Experimentally, unstrained CsNO3 (P31) has a volume of 17.70 Å³/atom (diffraction). When cesium nitrate (space group Pmmn) (+2% biaxial strain in the (100) plane) is calculated with r²SCAN, the cell volume per atom is 18.0 Å^3/atom.
When FeB4 (space group Immm) is calculated with r²SCAN, the mass per unit volume is 4.564 g/cm³, the average nearest-neighbor distance ⟨dNN⟩ is 1.746 angstrom, the cell parameter a is 3.038 angstrom, the b lattice parameter is 4.515 angstrom, the c lattice constant is 5.256 angstrom and the mean Fe-site bond distance (CN = 12) is 2.123 angstrom.